DFT results

compound & symmetry & method & result & experimental value \\
\hline
Ag$_2$TeS$_3$ & #9 & r2SCAN+rVV10 & volume 22.6 Å³ per atom & volume 22.90 Å³/atom (diffraction) \\
Ga0.8125In0.1875N–In0.25Al0.5Ga0.25N heterointerface, pseudomorphic on Ga0.8125In0.1875N(0001) & - & HSE06 with spin–orbit coupling & calculated first layer's gap 2.383 eV; calculated second layer's gap 2.948 eV & - \\